Calculated properties

Formula & Space group & Case & Method & Result & lab value \\
\hline
Sc2SnSe4 & Pnma & - & a learned potential, harmonic, on a structure that the potential relaxed and DFT didn't & upper-to-lower edge frequency ratio of the lowest phonon band gap (machine-learning potential, 1 if no gap) 1; zero-point energy from a machine-learned potential 27.4 meV per atom; MLIP vibrational entropy S$_{vib}$ at 298 K 261.8 J/(mol K) & - \\
tetragonal Na$_4$Tl$_{15}$Te$_{20}$ & I4 & element: Na & a learned potential, harmonic, on a structure that the potential relaxed and DFT didn't & upper-to-lower edge frequency ratio of the lowest phonon band gap (machine-learning potential, 1 if no gap) 1; zero-point energy from a machine-learned potential 14.5 meV per atom; MLIP vibrational entropy S$_{vib}$ at 298 K 2067 J/(mol K); MLIP-predicted mean sodium phonon frequency 83 cm⁻¹; rms displacement of Na along one axis at 298 K from a machine-learned potential 0.250 Å & - \\
orthorhombic dilithium imide (Li$_2$NH) & Cmcm & - & PET-MAD, harmonic (on a structure that the potential relaxed and DFT didn't) & upper-to-lower edge frequency ratio of the lowest phonon band gap (machine-learning potential, 1 if no gap) 1.18; zero-point energy from a machine-learned potential 131.7 meV per atom; MLIP vibrational entropy S$_{vib}$ at 298 K 48.4 J/(mol K); harmonic heat capacity at 298 K by a learned potential 61.2 J/(mol K) & - \\
monoclinic Na$_2$AgI$_4$ & Cm & - & PET-MAD, harmonic, on a structure that the potential relaxed and DFT didn't & upper-to-lower edge frequency ratio of the lowest phonon band gap (machine-learning potential, 1 if no gap) 1.08; zero-point energy from a machine-learned potential 15.2 meV per atom; MLIP vibrational entropy S$_{vib}$ at 298 K 366.8 J/(mol K) & - \\
Cs2GeF6 & Fm-3m & element: Cs & PET-OMAD, harmonic (on a structure that the potential relaxed and DFT didn't) & upper-to-lower edge frequency ratio of the lowest phonon band gap (machine-learning potential, 1 if no gap) 2.24; zero-point energy from a machine-learned potential 44.1 meV per atom; MLIP vibrational entropy S$_{vib}$ at 298 K 301.5 J/(mol K); harmonic heat capacity at 298 K by a learned potential 193.5 J/(mol K); MLIP-predicted mean cesium phonon frequency 55 cm⁻¹; rms displacement of Cs along one axis at 298 K from a machine-learned potential 0.163 Å & - \\
RbMgF3 & Pm-3m & - & a learned potential, harmonic, on a structure that the potential relaxed and DFT didn't & upper-to-lower edge frequency ratio of the lowest phonon band gap (machine-learning potential, 1 if no gap) 1.12; zero-point energy from a machine-learned potential 47.9 meV per atom; MLIP vibrational entropy S$_{vib}$ at 298 K 121.0 J/(mol K) & - \\
trigonal GdScWO$_6$ & P321 & - & a learned potential, harmonic, on a structure that the potential relaxed and DFT didn't & upper-to-lower edge frequency ratio of the lowest phonon band gap (machine-learning potential, 1 if no gap) 1.06; zero-point energy from a machine-learned potential 67.8 meV per atom; MLIP vibrational entropy S$_{vib}$ at 298 K 182.7 J/(mol K) & - \\
rhombohedral scandium orthoborate (ScBO$_3$) & R$\bar{3}$c & - & a learned potential, harmonic, on a structure that the potential relaxed and DFT didn't & upper-to-lower edge frequency ratio of the lowest phonon band gap (machine-learning potential, 1 if no gap) 1.15; zero-point energy from a machine-learned potential 102.3 meV per atom; MLIP vibrational entropy S$_{vib}$ at 298 K 64.0 J/(mol K) & - \\
Li2ZnSiS4 & Pc & - & PET-MAD, harmonic (on a structure that the potential relaxed and DFT didn't) & upper-to-lower edge frequency ratio of the lowest phonon band gap (machine-learning potential, 1 if no gap) 1.07; zero-point energy from a machine-learned potential 50.9 meV per atom; MLIP vibrational entropy S$_{vib}$ at 298 K 194.4 J/(mol K); harmonic heat capacity at 298 K by a learned potential 168.8 J/(mol K) & - \\
monoclinic PbGeS$_3$ & Cc & - & a learned potential, harmonic, on a structure that the potential relaxed and DFT didn't & upper-to-lower edge frequency ratio of the lowest phonon band gap (machine-learning potential, 1 if no gap) 1.17; zero-point energy from a machine-learned potential 37.5 meV per atom; MLIP vibrational entropy S$_{vib}$ at 298 K 174.0 J/(mol K) & - \\
monoclinic BiB$_3$S$_6$ & P2$_1$/c & - & a learned potential, harmonic, on a structure that the potential relaxed and DFT didn't & upper-to-lower edge frequency ratio of the lowest phonon band gap (machine-learning potential, 1 if no gap) 1.09; zero-point energy from a machine-learned potential 67.7 meV per atom; MLIP vibrational entropy S$_{vib}$ at 298 K 255 J/(mol K) & - \\
hexagonal LiAgCl$_2$ & P6$_3$mc & - & PET-MAD, harmonic (on a structure that the potential relaxed and DFT didn't) & upper-to-lower edge frequency ratio of the lowest phonon band gap (machine-learning potential, 1 if no gap) 1; zero-point energy from a machine-learned potential 25.8 meV per atom; MLIP vibrational entropy S$_{vib}$ at 298 K 159.2 J/(mol K); harmonic heat capacity at 298 K by a learned potential 95.2 J/(mol K) & - \\
monoclinic Sr$_2$Ge$_2$F & C2/m & - & PET-MAD, harmonic, on a structure that the potential relaxed and DFT didn't & upper-to-lower edge frequency ratio of the lowest phonon band gap (machine-learning potential, 1 if no gap) 1.07; zero-point energy from a machine-learned potential 27.0 meV per atom; MLIP vibrational entropy S$_{vib}$ at 298 K 185.0 J/(mol K) & - \\
cubic Li$_2$LuGa & Fm$\bar{3}$m & element: Lu & a learned potential, harmonic, on a structure that the potential relaxed and DFT didn't & upper-to-lower edge frequency ratio of the lowest phonon band gap (machine-learning potential, 1 if no gap) 1.32; zero-point energy from a machine-learned potential 44.5 meV per atom; MLIP vibrational entropy S$_{vib}$ at 298 K 122.0 J/(mol K); MLIP-predicted mean lutetium phonon frequency 69 cm⁻¹; rms displacement of Lu along one axis at 298 K from a machine-learned potential 0.122 Å & - \\
monoclinic FeRhF$_8$ & C2/m & - & PET-OMat, harmonic (on a structure that the potential relaxed and DFT didn't) & upper-to-lower edge frequency ratio of the lowest phonon band gap (machine-learning potential, 1 if no gap) 1.09; zero-point energy from a machine-learned potential 53.3 meV per atom; MLIP vibrational entropy S$_{vib}$ at 298 K 268 J/(mol K); harmonic heat capacity at 298 K by a learned potential 206 J/(mol K) & - \\
triclinic CsTl$_4$F$_5$ & P$\bar{1}$ & - & PET-MAD, harmonic (on a structure that the potential relaxed and DFT didn't) & upper-to-lower edge frequency ratio of the lowest phonon band gap (machine-learning potential, 1 if no gap) 1; zero-point energy from a machine-learned potential 20.0 meV per atom; MLIP vibrational entropy S$_{vib}$ at 298 K 488 J/(mol K); harmonic heat capacity at 298 K by a learned potential 242 J/(mol K) & - \\
tetragonal TlCuS & P4/nmm & element: Cu & a learned potential, harmonic, on a structure that the potential relaxed and DFT didn't & upper-to-lower edge frequency ratio of the lowest phonon band gap (machine-learning potential, 1 if no gap) 1.2; zero-point energy from a machine-learned potential 21.5 meV per atom; MLIP vibrational entropy S$_{vib}$ at 298 K 138.9 J/(mol K); MLIP-predicted mean copper phonon frequency 95 cm⁻¹; rms displacement of Cu along one axis at 298 K from a machine-learned potential 0.158 Å & standard entropy = 132.4 J/(mol K) (298 K, EMF of cells with a Cu+ solid electrolyte) \\
rhombohedral GaSi$_2$P & R3m & - & a learned potential, harmonic, on a structure that the potential relaxed and DFT didn't & upper-to-lower edge frequency ratio of the lowest phonon band gap (machine-learning potential, 1 if no gap) 1.03; zero-point energy from a machine-learned potential 55.6 meV per atom; MLIP vibrational entropy S$_{vib}$ at 298 K 87.6 J/(mol K) & - \\
tetragonal Cs$_3$MgH$_5$ & P4/mmm & - & PET-MAD, harmonic (on a structure that the potential relaxed and DFT didn't) & upper-to-lower edge frequency ratio of the lowest phonon band gap (machine-learning potential, 1 if no gap) 1.58; zero-point energy from a machine-learned potential 81.9 meV per atom; MLIP vibrational entropy S$_{vib}$ at 298 K 225.9 J/(mol K); harmonic heat capacity at 298 K by a learned potential 149.4 J/(mol K) & - \\
BiIr2SbS2 & P21 & - & PET-MAD, harmonic (on a structure that the potential relaxed and DFT didn't) & upper-to-lower edge frequency ratio of the lowest phonon band gap (machine-learning potential, 1 if no gap) 1.07; zero-point energy from a machine-learned potential 36.0 meV per atom; MLIP vibrational entropy S$_{vib}$ at 298 K 183.6 J/(mol K); harmonic heat capacity at 298 K by a learned potential 137.4 J/(mol K) & - \\
tetragonal Tl$_2$AgCuI$_4$ & I$\bar{4}$2m & element: Cu & PET-MAD, harmonic (on a structure that the potential relaxed and DFT didn't) & upper-to-lower edge frequency ratio of the lowest phonon band gap (machine-learning potential, 1 if no gap) 1; zero-point energy from a machine-learned potential 11.3 meV per atom; MLIP vibrational entropy S$_{vib}$ at 298 K 477.6 J/(mol K); harmonic heat capacity at 298 K by a learned potential 197.6 J/(mol K); MLIP-predicted mean copper phonon frequency 77 cm⁻¹; rms displacement of Cu along one axis at 298 K from a machine-learned potential 0.221 Å & - \\
orthorhombic Hf$_2$BeZnB & Amm2 & element: Zn & PET-MAD, harmonic (on a structure that the potential relaxed and DFT didn't) & upper-to-lower edge frequency ratio of the lowest phonon band gap (machine-learning potential, 1 if no gap) 1.92; zero-point energy from a machine-learned potential 52.2 meV per atom; MLIP vibrational entropy S$_{vib}$ at 298 K 131.5 J/(mol K); harmonic heat capacity at 298 K by a learned potential 103.5 J/(mol K); MLIP-predicted mean zinc phonon frequency 151 cm⁻¹; rms displacement of Zn along one axis at 298 K from a machine-learned potential 0.080 Å & - \\
rhombohedral Rb$_2$K$_3$LaCl$_8$ & R$\bar{3}$m & - & PET-MAD, harmonic, on a structure that the potential relaxed and DFT didn't & upper-to-lower edge frequency ratio of the lowest phonon band gap (machine-learning potential, 1 if no gap) 1; zero-point energy from a machine-learned potential 21.0 meV per atom; MLIP vibrational entropy S$_{vib}$ at 298 K 626 J/(mol K) & - \\
hexagonal Ti$_3$O & P6$_3$22 & - & PET-MAD, harmonic (on a structure that the potential relaxed and DFT didn't) & upper-to-lower edge frequency ratio of the lowest phonon band gap (machine-learning potential, 1 if no gap) 1.17; zero-point energy from a machine-learned potential 52.1 meV per atom; MLIP vibrational entropy S$_{vib}$ at 298 K 90.4 J/(mol K); harmonic heat capacity at 298 K by a learned potential 84.4 J/(mol K) & - \\
spinel Ni$_3$O$_4$ & - & - & PET-OMat, harmonic (on a structure that the potential relaxed and DFT didn't) & upper-to-lower edge frequency ratio of the lowest phonon band gap (machine-learning potential, 1 if no gap) 1; zero-point energy from a machine-learned potential 56.9 meV per atom; MLIP vibrational entropy S$_{vib}$ at 298 K 146.3 J/(mol K); harmonic heat capacity at 298 K by a learned potential 142.8 J/(mol K) & - \\
SrMn2O4 & Ama2 & - & a learned potential, harmonic, on a structure that the potential relaxed and DFT didn't & upper-to-lower edge frequency ratio of the lowest phonon band gap (machine-learning potential, 1 if no gap) 1; zero-point energy from a machine-learned potential 63.7 meV per atom; MLIP vibrational entropy S$_{vib}$ at 298 K 133.0 J/(mol K) & - \\
monoclinic Ca$_3$SbH(BH$_4$)$_2$ & P2$_1$ & - & a learned potential, harmonic, on a structure that the potential relaxed and DFT didn't & upper-to-lower edge frequency ratio of the lowest phonon band gap (machine-learning potential, 1 if no gap) 1.06; zero-point energy from a machine-learned potential 164.4 meV per atom; MLIP vibrational entropy S$_{vib}$ at 298 K 234 J/(mol K) & - \\
orthorhombic RbCrHfF$_7$ & Amm2 & element: Cr & PET-OMat, harmonic (on a structure that the potential relaxed and DFT didn't) & upper-to-lower edge frequency ratio of the lowest phonon band gap (machine-learning potential, 1 if no gap) 1.06; zero-point energy from a machine-learned potential 44.1 meV per atom; MLIP vibrational entropy S$_{vib}$ at 298 K 303 J/(mol K); harmonic heat capacity at 298 K by a learned potential 217 J/(mol K); MLIP-predicted mean chromium phonon frequency 210 cm⁻¹ & - \\
rhombohedral Ba$_3$GeO & R$\bar{3}$c & element: Ba & PET-OMAD, harmonic, on a structure that the potential relaxed and DFT didn't & upper-to-lower edge frequency ratio of the lowest phonon band gap (machine-learning potential, 1 if no gap) 1.11; zero-point energy from a machine-learned potential 20.5 meV per atom; MLIP vibrational entropy S$_{vib}$ at 298 K 233.0 J/(mol K); MLIP-predicted mean barium phonon frequency 75 cm⁻¹; average spring constant of barium atoms from a machine-learned force field (MLFF) 57 N/m & - \\
orthorhombic Cs$_2$SiSb$_2$ & Ibam & - & a learned potential, harmonic, on a structure that the potential relaxed and DFT didn't & upper-to-lower edge frequency ratio of the lowest phonon band gap (machine-learning potential, 1 if no gap) 1.05; zero-point energy from a machine-learned potential 22.2 meV per atom; MLIP vibrational entropy S$_{vib}$ at 298 K 238.0 J/(mol K) & - \\
orthorhombic CsYZnSe$_3$ & Cmcm & element: Cs & a learned potential, harmonic, on a structure that the potential relaxed and DFT didn't & upper-to-lower edge frequency ratio of the lowest phonon band gap (machine-learning potential, 1 if no gap) 1; zero-point energy from a machine-learned potential 23.8 meV per atom; MLIP vibrational entropy S$_{vib}$ at 298 K 245.4 J/(mol K); MLIP-predicted mean cesium phonon frequency 58 cm⁻¹; rms displacement of Cs along one axis at 298 K from a machine-learned potential 0.148 Å & - \\
orthorhombic CaCo$_4$O$_5$ & Pbcn & - & a learned potential, harmonic, on a structure that the potential relaxed and DFT didn't & upper-to-lower edge frequency ratio of the lowest phonon band gap (machine-learning potential, 1 if no gap) 1.25; zero-point energy from a machine-learned potential 58.9 meV per atom; MLIP vibrational entropy S$_{vib}$ at 298 K 216 J/(mol K) & - \\